La₀.₆₂₅Ca₀.₃₇₅VO₃ (Pnma, #62), random alloy; DFT-HSE06; computed E_g: 1.5 eV
In₃Ru (P4₂/mnm, #136); vdW-DF2; computed E_g: 0.2 eV
KAg2TaSe4 (Ama2); DFT-HSE06; computed E_g: 2.4 eV
ordered LaPdAs₀.₅P₀.₅ (P-6m2, #187); DFT-HSE06; computed E_g: 0.0 eV
scandium oxide fluoride (Pmn2₁, #31); DFT-HSE06; computed E_g: 6.3 eV
C₁₆H₈F₆O₆S₂ (P-1, #2), at 3 GPa; DFT-PBEsol; computed E_g: 1.7 eV
ordered Mg₀.₂₅Cd₀.₇₅Te (P3m1, #156), ε_[1-100] = +1%, uniaxial; GLLB-SC; computed E_g: 1.8 eV
arsenic(III) oxychloride (C2, #5); DFT-HSE06; computed E_g: 4.4 eV
CrF₆In (R-3, #148); DFT-HSE06; computed E_g: 5.2 eV
Ti3MoZn2 (Cmmm); DFT-r2SCAN; computed E_g: 0.0 eV
BiCu₇O₁₂ (Im-3, #204); DFT-r2SCAN; computed E_g: 0.4 eV
CrF3 (R-3c); PBE+U; computed E_g: 3.2 eV
ZnInVCl6 (C2); DFT-HSE06; computed E_g: 1.6 eV
AlCl₅Pb (C2/c, #15); DFT-HSE06; computed E_g: 4.0 eV
KSSbTe (P2₁/m, #11); DFT-PBEsol; computed E_g: 0.7 eV
yttrium oxytungstate (P4₂/mnm, #136); DFT-HSE06; computed E_g: 4.1 eV
m-lithium zirconium oxide; r2SCAN0; computed E_g: 6.7 eV [lab value: smallest direct gap = 5.5 eV (powder, UV-vis diffuse reflectance)]
AsBePSn (I2₁2₁2₁, #24); GW (G0W0@r2SCAN); computed E_g: 1.6 eV
Ca3Gd2Sb3O14 (C2/m); DFT-HSE06; computed E_g: 0.0 eV
diboron trioxide (P-6, #174); r2SCANh; computed E_g: 7.4 eV [lab value: B2O3 (phase not stated): band gap = 9.0 eV]
AsK₃Ni₂O₆ (C2/m, #12); DFT-HSE06; computed E_g: 4.3 eV
O₁₈Pu₅Sr₅ (P-1, #2); r2SCAN+U; computed E_g: 1.5 eV
Ag₂BiI₆Na (R3, #146); r2SCAN+rVV10; computed E_g: 1.9 eV
Bi₂MgZr (P4/mmm, #123); DFT-HSE06; computed E_g: 0.0 eV